Calculated properties

cubic PdSn2 [Fm-3m, No. 225] by LDA => volume per atom 22 Å³ per atom [experiment: PdSn2 (I41/acd): volume = 21.37 Å³/atom (diffraction)]
monoclinic AuIrS2 [C2/c, No. 15] by r2SCAN => volume per atom 19 Å³ per atom
orthorhombic SnCSi6 [Pmm2, No. 25] by PBEsol => volume per atom 18 Å³ per atom
orthorhombic MgTe [Cmc21, No. 36] by LDA => volume per atom 33 Å³ per atom [experiment: MgTe (P63mc): volume = 33.00 Å³/atom (diffraction)]
orthorhombic Sr2CuO3 [Immm, No. 71], -1% [001] uniaxial strain by r2SCAN+rVV10 => volume per atom 14 Å³ per atom [experiment: unstrained Sr2CuO3 (Immm): volume = 14.54 Å³/atom (diffraction)]
monoclinic SrFe4Cm3O12 [Pm, No. 6] by r2SCAN+U => volume per atom 12 Å³ per atom
hexagonal Cd5Zn [P-6m2, No. 187] by PBEsol => volume per atom 20 Å³ per atom
orthorhombic Zr2Fe5B4 [Fmmm, No. 69] by r2SCAN => volume per atom 11 Å³ per atom